{"formula": "P4/nmm CaHCl(001) deposited on P3̄m1 Sm₂O₂S(011̄1)", "xc": "r²SCAN+rVV10", "ideal work of separation [J/m2]": 0.559, "d_min (film–substrate) [Å]": 2.61, "interface dipole potential step ΔV [eV]": 0.468}
{"formula": "AgSbS₂", "sg": "P4mm", "xc": "HSEsol", "volume [Å³ per atom]": 21.3, "measured": "AgSbS2 (C2/c): volume 23.17 Å³/atom (diffraction)"}
{"formula": "Hf2Ge", "sg": "P-62m", "xc": "DFT-r2SCAN", "unscreened free-carrier plasma energy ħω_p [eV]": 3.05, "smallest eigenvalue of the unscreened plasma frequency tensor [eV]": 2.00, "energy of the lowest-lying plasmon [eV]": 18.20, "absorptance averaged over the solar spectrum in the opaque limit [%]": 46, "visible transmittance T_vis at a film thickness of 10 nm [%]": 18, "hyperbolic spectral bandwidth Δ(ħω) [eV]": 0.00}
{"formula": "In₂Te₂S", "sg": "Imm2", "case": "T = 300 K", "xc": "r²SCAN+rVV10", "cubic anharmonicity of the forces at classical thermal amplitudes as a percentage of the harmonic term": 20, "four-phonon percentage of the total scattering rate of heat-carrying phonons": 22, "Wigner coherence term as a percentage of total κL": 1}
{"formula": "Ti₃W₃Au₂", "sg": "R32", "xc": "PET-MAD-S 1.6 (machine-learned potential)", "arithmetic mean of the Voigt and Reuss shear moduli [GPa]": 91.35, "Hill-averaged Young's modulus [GPa]": 237.2, "elastic stiffness constant C11 [GPa]": 332.1, "elastic stiffness constant C12 [GPa]": 153.0, "elastic stiffness constant C13 [GPa]": 133.2, "elastic stiffness constant C33 [GPa]": 274.9}
{"formula": "SrSn(PO4)2", "sg": "C2/c", "case": "holes", "xc": "r²SCAN + spin-orbit coupling", "Seebeck coefficient at 600 K and a carrier concentration of 1e+18 cm⁻³ [μV K⁻¹]": 727, "Seebeck coefficient at 600 K and a carrier concentration of 1e+19 cm⁻³ [μV K⁻¹]": 529, "Seebeck coefficient at 600 K and a carrier concentration of 1e+20 cm⁻³ [μV K⁻¹]": 333, "Seebeck coefficient at 600 K and a carrier concentration of 1e+21 cm⁻³ [μV K⁻¹]": 155}
{"formula": "rutile MgF2", "sg": "P42/mnm", "xc": "derived from diffusion Monte Carlo on cohesion (with LDA's fixed nodes) and from the RPA on formation and cohesion (on r²SCAN's orbitals)", "RPA underestimation of the cohesive energy [eV atom⁻¹]": 0.22}
{"formula": "O3-NaScO₂", "xc": "DFT-r2SCAN", "E above hull [meV atom⁻¹]": 0.0, "cohesive energy Ec [eV atom⁻¹]": 5.81, "ρ [g cm⁻³]": 3.56}
{"formula": "CuZn₃InS₅", "sg": "P1", "xc": "DFT-HSE06", "calculated energy band gap [eV]": 2.22}
{"formula": "MgCoSi₂", "sg": "Cmcm", "xc": "DFT-r2SCAN", "real part of the dielectric function at 633 nm": 14, "imaginary dielectric function ε2(633 nm)": 18}
{"formula": "Ta₂NbRh", "sg": "P4₂/mmc", "xc": "DFT-r2SCAN", "average Bader volume per Ta atom [Å³]": 16.0, "average Bader volume per Nb atom [Å³]": 15.1, "average Bader volume per Rh atom [Å³]": 20.9}
{"formula": "TaW₁₄Mo", "sg": "Cmmm", "xc": "DFT-r2SCAN", "unscreened free-carrier plasma energy ħω_p [eV]": 6.96, "absorptance averaged over the solar spectrum in the opaque limit [%]": 38, "visible transmittance T_vis at a film thickness of 10 nm [%]": 18, "hyperbolic spectral bandwidth Δ(ħω) [eV]": 0.00, "mean interband ε″ (800–2500 nm)": 24}
{"formula": "CaSc3Au4", "sg": "R-3m", "xc": "DFT-r2SCAN", "hyperbolic spectral bandwidth Δ(ħω) [eV]": 0.00, "mean interband ε″ (800–2500 nm)": 30}
{"formula": "Zn₈Al₁₆O₃₁", "sg": "R3m", "xc": "DFT-r2SCAN", "bulk modulus B0 [GPa]": 201}
{"formula": "Fe13Ge2", "sg": "P-1", "xc": "DFT-r2SCAN", "bulk modulus B0 [GPa]": 163}
{"formula": "ScMnAu₄", "sg": "P4/mmm", "xc": "DFT-HSE06", "calculated energy band gap [eV]": 0.00}
{"formula": "Mg₃In₁₁", "sg": "Immm", "xc": "DFT-r2SCAN", "absorption cross section per particle volume (C_abs/V) for a small sphere immersed in water, 400 to 700 nm [μm²/μm³]": 5.2, "absorption cross section per particle volume (C_abs/V) for a small sphere immersed in water, 700 to 1350 nm [μm²/μm³]": 1.5}
{"formula": "MgCd4O5", "case": "(001) film, about 9 Å thick, with Ca for the outermost Cd", "xc": "DFT-r2SCAN", "electron affinity (EA) [eV]": 1.94}
{"formula": "BaV3O8", "sg": "P21/m", "case": "at 300 K", "xc": "r²SCAN+U", "c-axis lattice thermal conductivity [W/m·K]": 0.89}
{"formula": "Cs₂NbF₆", "sg": "C2/m", "xc": "r²SCAN shifted to the HSE06 gap", "principal refractive index at 589 nm (axis nearly normal to the ab plane)": 1.54, "n (E ∥ b, λ = 589 nm)": 1.56, "refractive index for 589 nm light polarised at an angle of 10° to the a-axis": 1.57}
{"formula": "Ca₄NiO₆", "sg": "R3̄c", "case": "interstitial H, at the chemical potentials of the host's decomposition phases", "xc": "r²SCAN with HSE06 band edges", "formation energy at the VBM for charge state +1 [eV]": -0.83, "formation energy at the VBM for charge state 0 [eV]": 0.93}
{"formula": "Pd₆Zn₅In", "sg": "Cmmm", "xc": "DFT-r2SCAN", "average Pd Bader charge [e]": -0.49, "average Zn Bader charge [e]": 0.45, "average In Bader charge [e]": 0.67}
{"formula": "permingeatite (Cu₃SbSe₄)", "xc": "DFT-r2SCAN", "average linear coefficient of thermal expansion (CTE) at 1000 K [×10⁻⁶ K⁻¹]": 12.3, "average linear coefficient of thermal expansion (CTE) at 1300 K [×10⁻⁶ K⁻¹]": 12.6}
{"formula": "γ-MoC", "sg": "P6̄m2", "xc": "DFT-r2SCAN", "Vzz(Mo) [×10²¹ V/m²]": -8.01, "EFG asymmetry parameter η at the Mo site": 0.00, "Mo NQCC (absolute value) [MHz]": 4.26, "highest nuclear quadrupole resonance frequency of molybdenum [MHz]": 1.28, "Vzz(C) [×10²¹ V/m²]": 0.10, "EFG asymmetry parameter η at the C site": 0.00}